Simulation summary

## KAgMnCl6 (P312, trigonal)
DFT (PBEsol) results
remark: without LO-TO splitting
top zone-centre optical mode: 320 cm^-1

## MgY3Sn2 (P4/mmm, tetragonal)
HSE06 hybrid DFT results
remark: without LO-TO splitting
top zone-centre optical mode: 231 cm^-1

## Ti8Fe3Ni (P422, tetragonal), using the Zr8Fe3Ni cell parameters
DFT (PBEsol) results
remark: without LO-TO splitting
top zone-centre optical mode: 249 cm^-1

## Sr2CaMoO6 (C2/m, monoclinic)
DFT (PBEsol) results
remark: without LO-TO splitting
top zone-centre optical mode: 783 cm^-1

## SnCdSeTe (P6_3mc, hexagonal)
r2SCAN+rVV10 results
remark: without LO-TO splitting
top zone-centre optical mode: 196 cm^-1

## KBaVO4 (Pnma)
r2SCAN meta-GGA results
remark: has imaginary modes; without LO-TO splitting
top zone-centre optical mode: 897 cm^-1

## In3Ga5Se5S3 (P3m1, trigonal), (0001) plane strained biaxially by +1.5%
r2SCAN+D3(BJ) results
remark: without LO-TO splitting
top zone-centre optical mode: 311 cm^-1

## RbBS3 (P21/c)
r2SCAN meta-GGA results
remark: without LO-TO splitting
top zone-centre optical mode: 753 cm^-1

## Mg3P2 (C2/m, monoclinic)
SevenNet-l3i5 (machine-learned potential) results
remark: without LO-TO splitting
top zone-centre optical mode: 373 cm^-1

## CaHgSi2P4 (I-4)
r2SCANh results
remark: without LO-TO splitting
top zone-centre optical mode: 505 cm^-1

## YVO2(SeO3)2 (Aem2, orthorhombic)
r2SCAN meta-GGA results
remark: has imaginary modes; without LO-TO splitting
top zone-centre optical mode: 1021 cm^-1

## La2OSeF2 (R-3m, rhombohedral)
r2SCAN meta-GGA results
remark: without LO-TO splitting
top zone-centre optical mode: 507 cm^-1

## WNbSi2 (P4mm, tetragonal)
PET-OMAD-S (machine-learned potential) results
remark: without LO-TO splitting
top zone-centre optical mode: 352 cm^-1

## Pd2AuSn (P4/mmm, tetragonal)
HSE06 hybrid DFT results
remark: doubtful: it relaxed to a cell whose proportions differ from the given one's by over 8%; without LO-TO splitting
top zone-centre optical mode: 171 cm^-1

## B2 RuZr
DFT (PBEsol) results
remark: without LO-TO splitting
top zone-centre optical mode: 189 cm^-1

## HoPO4 (I4_1/amd, tetragonal)
BEEF-vdW results
remark: without LO-TO splitting
top zone-centre optical mode: 1011 cm^-1
expt.: highest zone-centre phonon = 1057 cm⁻¹ (Raman)

## Cs4BaCaH8 (Cmmm, orthorhombic)
r2SCAN meta-GGA results
remark: without LO-TO splitting
top zone-centre optical mode: 1256 cm^-1

## TlSbF4 (C2, monoclinic)
SevenNet-l3i5 (machine-learned potential) results
remark: doubtful: it relaxed to a cell whose proportions differ from the given one's by over 8%; without LO-TO splitting
top zone-centre optical mode: 490 cm^-1

## Ta5Mo (Cmmm, orthorhombic)
r2SCAN meta-GGA results
remark: without LO-TO splitting
top zone-centre optical mode: 203 cm^-1

## ScTiP2 (R-3m), at 10 GPa
r2SCAN meta-GGA results
remark: without LO-TO splitting
top zone-centre optical mode: 410 cm^-1

## T′-La2PdO4 (I4/mmm, tetragonal), using the La2CuO4 cell parameters
PET-OMat-S (machine-learned potential) results
remark: without LO-TO splitting
top zone-centre optical mode: 600 cm^-1

## NbZn2Sn (P4/mmm, tetragonal)
PET-MAD-S 1.6 (machine-learned potential) results
remark: without LO-TO splitting
top zone-centre optical mode: 211 cm^-1

## Ba4Ga2O7 (P2_1/c, monoclinic)
r2SCAN meta-GGA results
remark: without LO-TO splitting
top zone-centre optical mode: 696 cm^-1

## Ca2GeP2 (Cmc2_1, orthorhombic)
r2SCAN meta-GGA results
remark: without LO-TO splitting
top zone-centre optical mode: 333 cm^-1

## B2 MnPd, sheared by +5.4% between the [110] and [001] axes
MACE-MPA-0 (machine-learned potential) results
remark: not the ground state; without LO-TO splitting
top zone-centre optical mode: 212 cm^-1

## Zn(N3)2 (C2, monoclinic)
r2SCAN meta-GGA results
remark: without LO-TO splitting
top zone-centre optical mode: 2230 cm^-1

## TiBi2AlO6 (R3, rhombohedral)
r2SCAN meta-GGA results
remark: without LO-TO splitting
top zone-centre optical mode: 723 cm^-1

## BaCaCoF6 (P-31c, trigonal)
r2SCAN+U results
remark: has imaginary modes; without LO-TO splitting
top zone-centre optical mode: 453 cm^-1

## chalcopyrite ZnSnN2 (I-42d)
r2SCAN meta-GGA results
remark: without LO-TO splitting
top zone-centre optical mode: 662 cm^-1

## Ba5SrTe6 (C2/m, monoclinic)
r2SCAN+rVV10 results
remark: without LO-TO splitting
top zone-centre optical mode: 122 cm^-1

## CsKAg2O4 (C2, monoclinic), biaxially strained by -3% in the (001) plane, cell otherwise fixed
r2SCAN meta-GGA results
remark: without LO-TO splitting
top zone-centre optical mode: 601 cm^-1

## MgFeRh4Al2 (P4/mmm)
DFT (PBEsol) results
remark: without LO-TO splitting
top zone-centre optical mode: 384 cm^-1